GeSiC$_{2}$ (P-4m2, no. 115) (+2% biaxial strain in the (100) plane) was studied in HSE06@PBE, where its calculated minimum direct band gap equals 2.517 eV.
ZnO (F-43m) was studied in HSE06@PBE, where its calculated minimum direct band gap equals 2.445 eV. In the lab, it shows a band gap of 3.27 eV (zinc blende).
Within GW (G0W0@PBE), antifluorite lithium sulphide is found to have a calculated minimum direct band gap of 6.084 eV.
Within r2SCAN+D3(BJ), barium monoxide (P6$_{3}$/mmc, no. 194) is found to have a calculated minimum direct band gap of 2.577 eV. Experimentally, BaO (NaCl type, Fm-3m) has a smallest direct gap of 3.98 eV (single crystal, 2 K, direct gap at X point).
Within HSE06@PBE, KZnAs (P6$_{3}$/mmc, no. 194) is found to have a calculated minimum direct band gap of 1.216 eV.
Within PBEsol, chalcopyrite copper gallium ditelluride (I-42d, no. 122) is found to have a calculated minimum direct band gap of 0.349 eV. In the lab, it shows a band gap of 1.18 eV (chalcopyrite).
rock-salt barium monoselenide (Fm-3m, no. 225) was studied in TASK, where its calculated minimum direct band gap equals 3.551 eV. In the lab, BaSe (Fm-3m) shows a smallest direct gap of 3.66 eV (NaCl type, single crystal, 2 K, direct gap at X point).
An isolated sheet of orthorhombic arsenic (1 layer) was studied in PBE+D3(BJ), where its calculated minimum direct band gap equals 0.405 eV. In the lab, bulk As (Cmce) shows a band gap of 0.29 eV (quoted from a scanning tunnelling study).